## Sc5PdPt2 (Pbam)
r2SCAN meta-GGA results
ΔH$_f$: -0.93 eV atom⁻¹

## Ag2 Cu1 Sb1 Te4 (I$\bar{4}$2m)
WC results
remark: doubtful: it includes the strain energy of another functional's geometry
ΔH$_f$: 0.03 eV atom⁻¹

## C$_{12}$H$_{12}$O$_6$P$_2$ (P2$_1$/c)
r²SCAN+rVV10 results
ΔH$_f$: -0.59 eV atom⁻¹

## Hf5Sn3 (P63/mcm)
r2SCAN meta-GGA results
ΔH$_f$: -0.43 eV atom⁻¹

## Cu2 Si1 (Fm$\bar{3}$m)
RPA@r²SCAN results
ΔH$_f$: 0.16 eV atom⁻¹

## Ag1 La3 Sn3 (Cmcm)
r2SCAN meta-GGA results
ΔH$_f$: -0.73 eV atom⁻¹

## Bi1 Cs4 Na2 P1 (P$\bar{6}$m2)
r²SCAN+rVV10 results
ΔH$_f$: -0.44 eV atom⁻¹

## Co1 Nb2 S4 (Pnnm)
r2SCAN meta-GGA results
ΔH$_f$: -1.15 eV atom⁻¹

## CaMg3Ta2N6 (P1)
DFT (PBEsol) results
ΔH$_f$: -1.16 eV atom⁻¹

## Mg13BeSn13SiP28 (C2)
r²SCANh results
ΔH$_f$: -0.41 eV atom⁻¹

## As1 Br6 Cs1 Sr1 (P312)
r²SCAN+rVV10 results
ΔH$_f$: -1.42 eV atom⁻¹

## K6H2I3Cl (C2/m)
r²SCAN+rVV10 results
ΔH$_f$: -1.28 eV atom⁻¹

## Mg1 Ni1 P2 Ru1 (I$\bar{4}$m2)
r2SCAN meta-GGA results
ΔH$_f$: -0.61 eV atom⁻¹

## Cd2 Cu1 F8 Sr1 (Cmmm)
DFT (PBEsol) results
ΔH$_f$: -2.37 eV atom⁻¹

## Al6 Cu2 Ni1 Pt1 (P3m1)
PET-OMat-S (machine-learned potential) results
ΔH$_f$: -0.52 eV atom⁻¹

## C2 Mo1 Zr1 (R3m)
r2SCAN meta-GGA results
ΔH$_f$: -0.53 eV atom⁻¹

## Cu1 Ga1 Ti6 (F4$_1$32)
r2SCAN meta-GGA results
ΔH$_f$: -0.20 eV atom⁻¹

## lanthanum orthoferrite (LaFeO$_3$)
r2SCAN meta-GGA results
ΔH$_f$: -2.79 eV atom⁻¹
experimental value: formation enthalpy -1351 kJ/mol (compiled experimental thermochemistry)

## Na2Mg2Zr4Ru3 (I4/mmm)
r2SCAN meta-GGA results
ΔH$_f$: -0.32 eV atom⁻¹

## BaZnSb2 (I4/mmm)
r²SCAN+rVV10 results
ΔH$_f$: -0.75 eV atom⁻¹

## Co1 Ga2 Se4 (I$\bar{4}$2m)
PET-OMat-S (machine-learned potential) results
ΔH$_f$: -0.43 eV atom⁻¹

## K3NbTeS3 (P1)
r²SCAN+rVV10 results
ΔH$_f$: -1.31 eV atom⁻¹

## Ga1 Si1 Zr2 (Amm2)
r2SCAN meta-GGA results
ΔH$_f$: -0.88 eV atom⁻¹

## Ba2 Bi2 O7 (Imma)
TM results
remark: doubtful: it includes the strain energy of another functional's geometry
ΔH$_f$: -1.80 eV atom⁻¹

## ordered Sn$_{0.25}$Si$_{0.75}$ (P$\bar{4}$m2)
HSE06 hybrid DFT results
remark: doubtful: it includes the strain energy of another functional's geometry
ΔH$_f$: 0.13 eV atom⁻¹

## Nb2 O6 Yb1 (C2/m)
r2SCAN meta-GGA results
ΔH$_f$: -3.11 eV atom⁻¹

## Ca1 Ge2 Pd4 (P4$_2$/mnm)
r2SCAN meta-GGA results
ΔH$_f$: -0.68 eV atom⁻¹

## PbMgSeTe (P2/m)
LAK results
remark: doubtful: it includes the strain energy of another functional's geometry
ΔH$_f$: -0.73 eV atom⁻¹

## rock-salt CaTe (Fm-3m)
vdW-DF-cx results
ΔH$_f$: -1.70 eV atom⁻¹
experimental value: formation enthalpy -63 kcal/mol

## spinel CdIn$_2$S$_4$
RPBE results
ΔH$_f$: -0.56 eV atom⁻¹

## Li3BiI6 (C2)
r²SCAN+rVV10 results
ΔH$_f$: -1.02 eV atom⁻¹

## Cr1 Pt6 W1 (Pmm2)
DFT (PBEsol) results
ΔH$_f$: -0.24 eV atom⁻¹